Calculated properties

PtTe/Si(001) contact | r2SCAN with HSE06 band edges (remark: this method failed its lab check) | electron barrier: 0.78 eV | hole barrier: 0.34 eV
In$_2$Mg$_2$Se$_5$ (space group P$\bar{3}$m1), Li atom occupying a Mg lattice site (Li$_{\mathrm{Mg}}$) | r2SCAN+rVV10 with HSE06 band edges | unpaired electrons (charge +1): 0.00 | unpaired electrons (charge 0): 1 | unpaired electrons (charge -1): 0.00
MgCr2O4 (space group Cmcm) | r2SCAN+U | calculated least direct gap: 2.99 eV; vs lab value: MgCr2O4 (Fd-3m): band gap 2.98 eV (nanostructure)
LaIr2Ga2 (space group I4/mmm) | HSE12s | density of states within about 0.4 eV of the Fermi level: 0.390 states/eV per atom
GePtU (space group Imm2) | DFT-r2SCAN | plasma frequency: 0.74 eV | rms Fermi velocity: 1.10 ×10⁵ m/s | resistivity times mean free path: 108 ×10⁻¹⁶ Ω m² | lowest plasma frequency: 0.59 eV | highest plasma frequency: 0.90 eV | resistivity times mean free path along best axis: 79.6 ×10⁻¹⁶ Ω m²
ZrZnIn (space group P63/mmc) | DFT-r2SCAN | wavelength (dip in reflectance): 480 nm | reflectance (dip in reflectance): 42 %
(101)-oriented O$_2$Sb$_3$Sr$_6$ surface (space group I4/mmm), film thickness 14.6 Å | HISS | calculated band gap: 0.00 eV
BiInNi$_2$Zr$_2$ (space group I$\bar{4}$2d) | HSE06 with spin–orbit coupling | undoped conductivity over relaxation time (a, 300 K): 0.00028 ×10¹⁸ per Ω m s | undoped conductivity over relaxation time (a, 600 K): 0.10 ×10¹⁸ per Ω m s | undoped conductivity over relaxation time (a, 900 K): 0.97 ×10¹⁸ per Ω m s | undoped conductivity over relaxation time (c, 300 K): 0.00024 ×10¹⁸ per Ω m s | undoped conductivity over relaxation time (c, 600 K): 0.098 ×10¹⁸ per Ω m s | undoped conductivity over relaxation time (c, 900 K): 0.88 ×10¹⁸ per Ω m s